First-principles data

With r2SCAN+rVV10 and PBEsol+U, we obtain for Ba2Cu2USe5 [C2/m] a high-frequency dielectric constant ε_∞ of 8.54, a refraction index of 2.92, a Δn of 0.303, a R (below E_g) of 0.240 and an electronic polarizability volume of 44.1 Å³ per formula unit.
Calculations on Bi3AsS6 [P21/m] with r2SCAN and r2SCAN+rVV10 (remark: has imaginary modes) yield a high-frequency dielectric constant ε_∞ of 11.2, a refraction index of 3.35, a Δn of 0.791, a R (below E_g) of 0.292, an electronic polarizability volume of 47.5 Å³ per formula unit and a max. polar LO freq. of 366 cm⁻¹.
Calculations on Na2SnGeI3Br3 [P21/m] with r2SCAN meta-GGA yield a high-frequency dielectric constant ε_∞ of 4.44.
With HSE06 hybrid DFT, we obtain for BaMnF6 [R-3m] a high-frequency dielectric constant ε_∞ of 2.56, a refraction index of 1.60, a Δn of 0.049, a R (below E_g) of 0.053 and an electronic polarizability volume of 9.00 Å³ per formula unit.
With r2SCAN meta-GGA, we obtain for Ge(SeO3)2 [P21/c] a high-frequency dielectric constant ε_∞ of 3.33, an ionic permittivity of 4.07, a refraction index of 1.82, a Δn of 0.124, a R (below E_g) of 0.085 and an electronic polarizability volume of 13.3 Å³ per formula unit.
With r2SCAN meta-GGA, we obtain for Na2O2 [P-62m] a high-frequency dielectric constant ε_∞ of 2.36, an ionic permittivity of 2.93, a refraction index of 1.54, a Δn of 0.162, a R (below E_g) of 0.045 and an electronic polarizability volume of 3.61 Å³ per formula unit.
Calculations on zinc-blende AlAs [F-43m] with r2SCAN meta-GGA yield a high-frequency dielectric constant ε_∞ of 8.21, an ionic permittivity of 2.00, a refraction index of 2.87, a Δn of 0.000, a R (below E_g) of 0.233 and an electronic polarizability volume of 7.72 Å³ per formula unit. Experimentally, it has an electronic permittivity of 8.16 and a refractive index of 3.3 (zincblende, at 500 nm).
Calculations on ScInSe2 [R-3m] with r2SCAN and r2SCAN+rVV10 yield a high-frequency dielectric constant ε_∞ of 10.8, an ionic permittivity of 29.9, a refraction index of 3.29, a Δn of 0.339, a R (below E_g) of 0.285 and an electronic polarizability volume of 18.3 Å³ per formula unit.
With r2SCAN+U and HSE06, we obtain for BaV3O8 [P-1] a high-frequency dielectric constant ε_∞ of 4.47, an ionic permittivity of 19.8, a refraction index of 2.12, a Δn of 0.175, a R (below E_g) of 0.128 and an electronic polarizability volume of 20.5 Å³ per formula unit.
With HSE06 hybrid DFT, we obtain for MnSc2SnO6 [R3] a high-frequency dielectric constant ε_∞ of 4.02, a refraction index of 2.01, a Δn of 0.049, a R (below E_g) of 0.112 and an electronic polarizability volume of 14.2 Å³ per formula unit.
With HSE06 hybrid DFT, we obtain for Ba3Bi2O6 [I4/mmm] a high-frequency dielectric constant ε_∞ of 5.30, a refraction index of 2.30, a Δn of 0.185, a R (below E_g) of 0.156 and an electronic polarizability volume of 29.9 Å³ per formula unit.
With r2SCAN+U and HSE06, we obtain for K3FeO3 [C2/m] a high-frequency dielectric constant ε_∞ of 2.86, an ionic permittivity of 5.53, a refraction index of 1.69, a Δn of 0.145, a R (below E_g) of 0.066 and an electronic polarizability volume of 11.4 Å³ per formula unit.
With r2SCAN and HSE06, we obtain for Sr3CoON2 [P4/mmm] a high-frequency dielectric constant ε_∞ of 4.99, an ionic permittivity of 11.9, a refraction index of 2.23, a Δn of 0.072, a R (below E_g) of 0.146 and an electronic polarizability volume of 17.3 Å³ per formula unit.
Calculations on Ag2BeSnSe4 [I-4] with r2SCAN and r2SCAN+rVV10 yield a high-frequency dielectric constant ε_∞ of 8.28, an ionic permittivity of 2.68, a refraction index of 2.88, a Δn of 0.002, a R (below E_g) of 0.234 and an electronic polarizability volume of 32.6 Å³ per formula unit.
Calculations on Ba3Er2O5Cl2 [I4/mmm] with HSE06 hybrid DFT yield a high-frequency dielectric constant ε_∞ of 3.49, a refraction index of 1.87, a Δn of 0.012, a R (below E_g) of 0.091 and an electronic polarizability volume of 25.8 Å³ per formula unit.
With r2SCAN meta-GGA, we obtain for InAlN2 [I-42d] a high-frequency dielectric constant ε_∞ of 5.60, an ionic permittivity of 4.58, a refraction index of 2.37, a Δn of 0.032, a R (below E_g) of 0.165 and an electronic polarizability volume of 7.35 Å³ per formula unit.